Simulation summary

Experimentally, unstrained ZrN (Fm-3m) has a band gap of 0 eV (a metal, no gap). At the r2SCAN-L level, rock-salt ZrN [Fm-3m] (-1.6% biaxial strain in the (111) plane) shows a theoretical band gap of 0.00 eV.
At the DFT-r2SCAN level, Zr4GeP [P4/mcc] shows an elastic stiffness C11 of 259 GPa, an elastic stiffness C12 of 72.1 GPa, an elastic stiffness C13 of 78.4 GPa, an elastic stiffness C33 of 233 GPa, an elastic stiffness C44 of 112 GPa and an elastic stiffness C66 of 86.4 GPa.
According to r2SCAN+D3(BJ)+SOC, the W2TaZrC4 (010) surface [P21/m] (4.7 Å thick film) has a mean density of states in a window of roughly ±0.2 eV centred on EF of 0.426 states/eV per atom.
At the DFT (LDA) level, Tl3Ga3S3Te2Se [P31m] shows a min. optical phonon freq. at Γ (imag. as negative) of 37.50 cm^-1.
At the DFT-PBEsol level, RuCs2Cl5Br [I4mm] (+0.75% strain applied along the [100] axis) shows a volume of 29.5 A^3/atom.
At the DFT-HSE06 level, MgZnSnIrSbO8 [P212121] shows a volume of 12.3 A^3/atom.
At the DFT-r2SCAN level, InAgTeSe [I212121] shows a bulk modulus B of 45 GPa.
At the DFT-r2SCAN level, a self-trapped electron in SrTiSiO5 [C2/c] shows a stabilisation energy of the self-trapped state of 0.64 eV, an energy level below the conduction band minimum of 1.60 eV, an energy cost of the lattice distortion of 0.96 eV and a hopping energy barrier E_hop of 0.17 eV.
According to DFT-r2SCAN, Cd4MgS5 [I-4] has a r2SCAN band gap before spin-orbit correction of 2.03 eV.
At the DFT-r2SCAN level, Cu2CaSrF8 [I-4] shows an avg. on-site spring constant k of Sr of 143 N/m, an avg. on-site spring constant k of Ca of 132 N/m, an avg. on-site spring constant k of Cu of 222 N/m and an avg. on-site spring constant k of F of 104 N/m.
At the r2SCAN + SOC level, holes in ZnNdAsO [P4/nmm] (remark: The undoped crystal's own electrons and holes change the coefficient by 10 μV/K or more up to 10¹⁸ per cm³ at 900 K, and the second set's often at heavier doping and lower temperature too. Those values hang on the gap, and on giving electrons and holes the same relaxation time. r2SCAN usually makes a gap too narrow. In the DFT code and without spin-orbit coupling, HSE06 gives these bands a gap of 1.61 eV) shows a (S²σ/τ)_max at T = 300 K of 12 ×10¹⁰ W/(m K² s), a (S²σ/τ)_max at T = 600 K of 35 ×10¹⁰ W/(m K² s) and a (S²σ/τ)_max at T = 900 K of 57 ×10¹⁰ W/(m K² s).
According to DFT-r2SCAN, Au3MgLa2Ge4 [P-4m2] has an electric field gradient (EFG) Vzz at lanthanum nuclei of 6.11 ×10²¹ V/m², a η of the EFG at La of 0.21, a La quadrupolar coupling constant CQ (absolute value) of 30.4 MHz, a highest nuclear quadrupole resonance frequency of lanthanum of 6.49 MHz, an electric field gradient (EFG) Vzz at magnesium nuclei of -1.01 ×10²¹ V/m² and a η of the EFG at Mg of 0.00.
At the DFT-r2SCAN level, GaAu5Mg [P4/mmm] shows a N(EF) including spin-orbit coupling of 0.34 per eV per atom.
According to HSE06 + SOC, CsAuSe3 [C2/c] has an intrinsic carrier density at 900 K of 2.2e+15 cm^-3.
According to DFT-r2SCAN, Ce2Rh2Tl [P4/mbm] has a nearest-neighbour Ce–Rh distance of 2.79 Å and a nearest-neighbour Rh–Tl distance of 3.00 Å.
At the DFT-r2SCAN level, Zn2Cu4Zr3 [P-3m1] shows an unscreened free-carrier plasma energy ħω_p of 2.90 eV, an unscreened plasma energy (minimum over polarisation directions) of 2.78 eV, a lowest plasmon energy of 14.45 eV, a Q_LSP (−ε′/ε″) at 633 nm of 0.08, an αs (opaque sample) of 44 % and a T_lum (film thickness 10 nm) of 29 %.
At the DFT (LDA) level, the Cu3Co3Ta2 (010) surface [Cm] (9.0 Å thick film) (remark: doubtful: it includes the strain energy of another functional's geometry) shows a surface energy per unit area of 3.20 J/m^2.
At the r2SCAN+U level, VFeMg6O8 [Cmmm] shows an elastic stiffness C11 of 344 GPa, an elastic stiffness C12 of 77.7 GPa, an elastic stiffness C13 of 93.0 GPa, an elastic stiffness C22 of 348 GPa, an elastic stiffness C23 of 94.6 GPa and an elastic stiffness C33 of 316 GPa.
At the r2SCAN + SOC level, AlMgCsH6 [Imma] shows a valence-band spin-splitting energy of 0.00 meV, a valence-band spin-splitting coefficient α of 0.00 eV Å, a magnitude of the conduction-band spin splitting of 0.00 meV and a k-linear conduction-band spin-splitting coefficient of 0.00 eV Å.
According to r2SCAN+rVV10, TaCrS4 [P2/m] has a bandgap calculated with spin–orbit coupling (SOC) of 0.00 eV.
At the PBEsol + SOC level, In2Au [Fm-3m] shows a ħΩ_p of 7.1 eV, a ⟨v_F²⟩^(1/2) of 1.12 ×10⁶ m/s, a DOS at EF summed over both spin channels of 0.35 per eV per atom, an electron-phonon interaction constant λel-ph of 0.39, a transport electron-phonon coupling constant of 0.36 and an energy below which phonons contribute 50% of the transport coupling constant λtr of 9.4 meV.
According to DFT-PBEsol, the (110) surface of NbMoPt4 [Pmmm] (9.1 Å film) has a surface energy per unit area of 2.26 J/m^2.
According to DFT-r2SCAN, GaInLi2S4 [I-4] has a volume of 21.4 A^3/atom.
According to DFT (LDA), InGa2BP4 [R3m] has a volume of 18.8 A^3/atom.
According to DFT-r2SCAN, Pt4NiBa2Ge3 [P-4m2] has a D_calc of 10.8 g/cc.
According to DFT-HSE06, substitutional chromium on the hafnium site in amorphous Hf0.3333O0.6667 (remark: this method failed its lab check; a learned potential made the glass) has a std. dev. of the +1/0 charge transition level (above VBM, over sites) of 0.37 eV, a std. dev. of the 0/-1 charge transition level (above VBM, over sites) of 0.19 eV, a std. dev. of the -1/-2 charge transition level (above VBM, over sites) of 0.14 eV and a std. dev. of the +1/-1 charge transition level (above VBM, over sites) of 0.16 eV.
According to r2SCAN+rVV10, NpLi2SbTe4 [P2/m] has an effective mass of holes in the b direction of 0.19 mₑ and an effective mass of holes in the [101] direction of 1.6 mₑ.
According to DFT-r2SCAN, Zn2ScY [P4/mmm] has a Drude plasma frequency of 3.85 eV, a r.m.s. Fermi speed of 3.84 ×10⁵ m/s, a λ × ρ0 of 14.2 ×10⁻¹⁶ Ω m², a minimum plasma frequency of 2.66 eV, a max. plasma freq. of 4.33 eV and a product of resistivity and electron mean free path along the most favourable axis of 11.8 ×10⁻¹⁶ Ω m².
At the DFT-HSE06 level, ZnNiRuTi [Pmmm] shows a theoretical band gap of 0.00 eV.
According to B3LYP, α-cadmium sulphate has a theoretical minimum direct band gap of 5.44 eV.
At the r2SCAN+rVV10 level, C6H11BrN2O [P-1] shows an elastic stiffness C11 of 19.3 GPa, an elastic stiffness C12 of 8.4 GPa, an elastic stiffness C13 of 7.0 GPa, an elastic stiffness C22 of 28.5 GPa, an elastic stiffness C23 of 11.7 GPa and an elastic stiffness C33 of 25.6 GPa.
According to DFT-HSE06, LaBaTe2 [R-3m] has a theoretical band gap of 0.00 eV.